Simulation summary

HfB (Pnma), on the lattice of TiB / BEEF-vdW / electronic DOS in a window of about ±0.2 eV centered on the Fermi energy: 0.493 states/eV per atom
AgPd₅ (C2/m), +2% (001) biaxial strain / HSE / electronic DOS in a window of about ±0.2 eV centered on the Fermi energy: 1.087 states/eV per atom
AsHfNiSi (P4/nmm) / GGA-PBEsol / electronic DOS in a window of about ±0.2 eV centered on the Fermi energy: 0.722 states/eV per atom / electron spin polarization in an energy window around E_F: -20.06 % / maximum site-projected spin moment: 0.138 μ_B
CaMn₂P₂ (P3̄m1), -1.5% uniaxial deformation along [0001] / r²SCAN / electronic DOS in a window of about ±0.2 eV centered on the Fermi energy: 0.607 states/eV per atom / electron spin polarization in an energy window around E_F: -19.33 % / maximum site-projected spin moment: 2.944 μ_B / energy relative to the unstrained structure: 1.577 meV atom⁻¹ / σ_uniaxial (tensile > 0): -1.805 GPa; vs experiment: unstrained CaMn2P2 (P-3m1): ordered moment 4.2 μB (single crystal, for Mn, 6 K, single-crystal neutron diffraction)
Hg2Pt2Ga (C2/c) / r²SCAN / electronic DOS in a window of about ±0.2 eV centered on the Fermi energy: 0.295 states/eV per atom / energy difference ΔE with respect to the Immm phase: 5.17 meV atom⁻¹
Al₃PtTi₂ (Cmmm), +4.5% [100]/[010] shear strain / GGA-PBEsol / electronic DOS in a window of about ±0.2 eV centered on the Fermi energy: 0.693 states/eV per atom / energy relative to the unstrained structure: 9.688 meV atom⁻¹ / σ_shear: 4.546 GPa
HgMn₃STe₃ (Amm2) / vdW-DF2 (remark: not the ground state) / electronic DOS in a window of about ±0.2 eV centered on the Fermi energy: 0.371 states/eV per atom / electron spin polarization in an energy window around E_F: -11.51 % / maximum site-projected spin moment: 4.226 μ_B
Cu₂NbPt (P4/mmm), in the unit cell of NbRu₂Pt / TM / electronic DOS in a window of about ±0.2 eV centered on the Fermi energy: 1.430 states/eV per atom / mean Fermi speed: 2.412 10⁵ m/s
CuTa₂Ti (P4mm) / GGA-PBEsol / electronic DOS in a window of about ±0.2 eV centered on the Fermi energy: 0.951 states/eV per atom / mean Fermi speed: 3.632 10⁵ m/s
C₂N₃Ta₄Ti (P3m1) / DFT-LDA / electronic DOS in a window of about ±0.2 eV centered on the Fermi energy: 0.582 states/eV per atom / maximum site-projected spin moment: 0.001 μ_B
V6PtMg (Pm-3) / WC / electronic DOS in a window of about ±0.2 eV centered on the Fermi energy: 1.300 states/eV per atom
Ti2Cd (I4/mmm), on the lattice of Ti2Ir / r²SCAN+rVV10 / electronic DOS in a window of about ±0.2 eV centered on the Fermi energy: 0.726 states/eV per atom / mean Fermi speed: 3.370 10⁵ m/s